Simulation summary

When monoclinic Cs3BiBr6 is calculated with HSE06 hybrid DFT, the computed min. direct gap is 3.98 eV.

We ran HSE06 hybrid DFT on CaNH (space group No. 160) and found that its computed min. direct gap is 3.99 eV.

When beta-HfNBr is calculated with r2SCAN meta-GGA, the high-frequency dielectric constant ε∞ (r2SCAN) is 5.32.

When LaCr2B6 (space group No. 71) is calculated with r2SCAN meta-GGA, the abs((N_↑ − N_↓)/(N_↑ + N_↓)) at EF is 0.0 %.

When Ir3S8 (space group No. 148) is calculated with r2SCAN meta-GGA, the shear modulus is 89 GPa and the E-modulus is 216 GPa.

We ran HSE06 hybrid DFT on CaCuP (space group No. 194) and found that its computed min. direct gap is 1.37 eV.

We ran SCAN on MgCd2Te3 (space group No. 156) and found that its computed minimum direct energy gap is 1.409 eV.

We ran PBEsol+DMFT at 600 K with a fixed double counting, paramagnetic on NaV3C2O2 (space group No. 194) (double counting: fixed, kelvin: 600) and found that its paramagnetic DMFT band gap is 0.0 eV, its effective mass enhancement from dynamical mean-field theory is 1.4, its γ_DMFT per f.u. is 16.1 mJ/(mol K²), its largest dynamically screened local magnetic moment along a single axis in the paramagnetic phase (DMFT) is 0.4 Bohr magnetons and its largest equal-time local moment along one axis in DMFT is 1.76 Bohr magnetons.

We ran DFT (PBE) on Li4Y3Mg2Si5 (space group No. 71) and found that its atomic volume is 18.6 Å³/atom.

We ran r2SCAN+rVV10 on BaSrNH (space group No. 166) and found that its E_form is -0.76 eV per atom.

When BaCaTi2O6 (space group Amm2) (+2% biaxial strain in the (001) plane, other dimensions held) is calculated with DFT (PBE), the CBM effective mass is 0.92 m0.

We ran r2SCAN+U on KY2NiO5 (space group No. 71) and found that its atomic volume is 13.1 Å³/atom.

We ran the Bethe-Salpeter equation (on r2SCAN's bands) on Ba2SrCl6 (space group No. 189) and found that its BSE binding energy of the lowest singlet exciton is 0.618 eV and its energy of the lowest singlet exciton relative to the lowest triplet is 30.5 meV.

We ran band alignment in G0W0 (on r2SCAN's bands) on a (010)-oriented TlBO2 surface (space group No. 36) and found that its ionisation energy of the most stable surface (G₀W₀) is 6.42 eV and its surface electron affinity χ at the G_0W_0 level is 1.77 eV.

We ran PET-OMAD-S (machine-learned potential) on HfZrTiN3 (space group No. 107) (remark: without LO-TO splitting) and found that its highest phonon wavenumber at q = 0 (without LO–TO splitting) is 630 cm-1.

As measured, Pt (Fm-3m) at ambient pressure has a volume of 15.09 Å³/atom (diffraction). When Pt (space group Fm-3m) (at 2.5 GPa) is calculated with DFT (PBE), the atomic volume is 15.5 Å³/atom.